How well do first-principles methods describe UNiGa (P-62m)?

### Lattice constant a
| source | value | notes |
|---|---|---|
| GGA-PBEsol | 6.446 Å | calculated |
| lab | 6.733 Å | - |
| lab | 6.715 Å | Fe2P type, 298 K |
| lab | 6.733 Å | Fe2P type, 298 K |

### Volume
| source | value | notes |
|---|---|---|
| r²SCAN | 17.33 Å³/atom | calculated |
| GGA-PBEsol | 16.24 Å³/atom | calculated |
| SevenNet-l3i5 (machine-learned potential) | 17.04 Å³/atom | calculated |
| lab | 17.32 Å³/atom | diffraction |

### Debye temperature
| source | value | notes |
|---|---|---|
| GGA-PBEsol | 265.5 K | calculated |
| SevenNet-l3i5 (machine-learned potential) | 197 K | calculated |
| lab | 290 K | single crystal, calorimetric, specific heat |

### Density
| source | value | notes |
|---|---|---|
| GGA-PBEsol | 12.49 g/cm³ | calculated |
| r²SCAN | 11.7 g/cm³ | calculated |
| lab | 11.6 g/cm³ | 300 K |